Calculated properties

CaPtAs2 [P2/m]
functional: r2SCAN
magnitude of the As quadrupole coupling constant: 133 MHz
highest As NQR frequency: 66.5 MHz

chalcopyrite AgAlS2 [I-42d], -1% biaxial strain in the (100) plane
functional: r2SCAN
volume: 21.0 Å3/atom
measured: unstrained AgAlS2 (I-42d): volume = 20.80 Å³/atom (diffraction)

KTaF6 [R-3m]
functional: PET-MAD-S 1.6+D3(BJ) (machine-learned potential)
Hill shear modulus: 9.77 GPa
Young's modulus (Voigt–Reuss–Hill average): 26.07 GPa
total-energy difference E − E_R-3: -31.11 meV atom⁻¹
ν (Hill average): 0.335
vL (polycrystal): 2.912 km s⁻¹
polycrystalline shear wave velocity: 1.452 km s⁻¹

SrMo2O4(PO4)2 [P21/c]
functional: r2SCAN
ΔHf: -2.45 eV atom⁻¹

P6/mmm YCu5(10-10) on Pm-3m SrTiO3(100)
functional: r2SCAN+rVV10
remark: this method failed a lab check: work of separation
work of separation: 2.36 J/m2

MgAg5Ga6(010) slab [C2/m], thickness t = 4.4 Å
functional: r2SCAN+D3(BJ)-ATM
calculated energy band gap: 0.00 eV

PdRh3Se8 [C2/m]
functional: r2SCAN+rVV10
real part of the relative permittivity at 633 nm: 1.4
imaginary dielectric function ε2(633 nm): 19

La2MgPdO6 [R-3]
functional: r2SCAN
VB1–VB2 splitting: 0.14 eV